DFT results

ordered Mg<sub>0.5</sub>Zn<sub>0.5</sub>Se (space group P-6m2) was studied in PET-MAD-S 1.6 (machine-learned potential), where its average volume per atom equals 23 Å³/atom.
Cs2AgSbCl6 double perovskite (space group Fm-3m) was studied in SCAN, where its average volume per atom equals 30 Å³/atom. Experimentally, it has a volume of 30.32 Å³/atom (213 K, diffraction).
Within r²SCAN, Au<sub>3</sub>Pd (space group I4/mmm) is found to have an average volume per atom of 17 Å³/atom.
Within PBEsol+U, Mg2HgZnTe3S (space group Cm) is found to have an average volume per atom of 29 Å³/atom.
Within r²SCAN, Be<sub>3</sub>P<sub>2</sub> (space group P4<sub>2</sub>/nmc) is found to have an average volume per atom of 13 Å³/atom.
Within r2SCAN+U, Ti<sub>3</sub>HfO<sub>5</sub> (space group Imm2) is found to have an average volume per atom of 12 Å³/atom.
Al<sub>9</sub>Ti (space group Cmmm) was studied in r²SCAN, where its average volume per atom equals 16 Å³/atom.
Within r²SCAN, Mg2Ni3In (space group P63/mmc) is found to have an average volume per atom of 15 Å³/atom.